Simulation summary

Calculations on Sc4FeAl3 (P4/mmm) with PBEsol+DMFT yield a γ of 9.088 mJ/(mol K²).
Calculations on Ru2AlGa (P4/mmm) with PBEsol+DMFT yield a γ of 10.196 mJ/(mol K²).
With PBEsol+DMFT, we obtain for the InNiGe(110) surface (F-43m) (thickness t = 4.2 Å) a γ of 4.461 mJ/(mol K²).
Calculations on MgZr3Ru2 (P4/mmm) with PBEsol+DMFT yield a γ of 3.966 mJ/(mol K²).
Calculations on TiCuAgF8 (P3m1) with PBEsol+DMFT yield a γ of 40.06 mJ/(mol K²).
With PBEsol+DMFT, we obtain for VHf2WC4 (Pmmm) a γ of 9.384 mJ/(mol K²).
With PBEsol+DMFT, we obtain for TaCo (Pm-3m) (-3% biaxial strain in the (001) plane) (remark: not the ground state) a γ of 12.116 mJ/(mol K²).
With PBEsol+DMFT, we obtain for SmFeGa (P4/nmm) (constrained to the SmFeSi lattice) a γ of 25.881 mJ/(mol K²).
With PBEsol+DMFT, we obtain for TiW2NbO8 (Cmm2) a γ of 14.47 mJ/(mol K²).
Calculations on Zr3VCN (Imm2) with PBEsol+DMFT yield a γ of 8.058 mJ/(mol K²).
With PBEsol+DMFT, we obtain for Cr3N (P6322) (biaxially strained by -4.5% in the (0001) plane) a γ of 10.348 mJ/(mol K²).
Calculations on MgTi2O4 spinel (Fd-3m) ([001] axis strained uniaxially by -1%) with PBEsol+DMFT yield a γ of 20.153 mJ/(mol K²).
With PBEsol+DMFT, we obtain for the (010) surface of Ru3Co2Cu (Amm2) (3.9 Å film) a γ of 51.702 mJ/(mol K²).
With PBEsol+DMFT, we obtain for NbMoSe4 (R3m) (1 + 1 superlattice) a γ of 7.626 mJ/(mol K²).
Calculations on YNi2P2 (P4/nmm) (constrained to the YIr2P2 lattice) with PBEsol+DMFT yield a γ of 6.450 mJ/(mol K²).
Calculations on the Cr(111) surface (Pm-3n) (thickness t = 5.5 Å) with PBEsol+DMFT yield a γ of 4.068 mJ/(mol K²).
Calculations on Zr3Ti3Sn2 (P-6m2) (m/n superlattice, m = 1, n = 1) with PBEsol+DMFT yield a γ of 23.704 mJ/(mol K²).
Calculations on LaRhSi3 (Fmm2) with PBEsol+DMFT yield a γ of 3.835 mJ/(mol K²). When LaRhSi3 (I4mm) is measured, the Sommerfeld coefficient is 6.05 mJ/(mol K²) (at a low temperature, from the heat capacity, on a polycrystal).
With PBEsol+DMFT, we obtain for SmYCo (Immm) (biaxially strained by +1% in the (100) plane) a γ of 9.870 mJ/(mol K²).
Calculations on CrGe2 (Pnma) with PBEsol+DMFT yield a γ of 2.118 mJ/(mol K²).
With PBEsol+DMFT, we obtain for Sc2PdSb3 (P-4m2) a γ of 7.878 mJ/(mol K²).
Calculations on Y2TiAl9 (P-3m1) with PBEsol+DMFT yield a γ of 10.18 mJ/(mol K²).
Calculations on Ru2Ir9Co (P4/mmm) with PBEsol+DMFT yield a γ of 29.04 mJ/(mol K²).
Calculations on LaMnSi3 (Fmm2) with PBEsol+DMFT yield a γ of 6.765 mJ/(mol K²).
Calculations on Ni6InGaN (I-4m2) with PBEsol+DMFT yield a γ of 12.528 mJ/(mol K²).
With PBEsol+DMFT, we obtain for Cu3Au-type PtNi3 (biaxially strained by +1% in the (001) plane) a γ of 42.36 mJ/(mol K²).
Calculations on ZrMoSi (Pnma) with PBEsol+DMFT yield a γ of 3.957 mJ/(mol K²).
With PBEsol+DMFT, we obtain for a sheet of ZrNiBi (Cmcm) (1 layer) a γ of 3.504 mJ/(mol K²).
Calculations on Ca2SrCuO4 (Cmmm) with PBEsol+DMFT yield a γ of 2.184 mJ/(mol K²).
Calculations on Ni3In2Se2 shandite with PBEsol+DMFT yield a γ of 10.563 mJ/(mol K²).
Calculations on TaNi2B4 (Immm) (under 4.5 GPa) with PBEsol+DMFT yield a γ of 6.755 mJ/(mol K²).
Calculations on CoPt2Cu3 (Cmcm) with PBEsol+DMFT yield a γ of 37.992 mJ/(mol K²).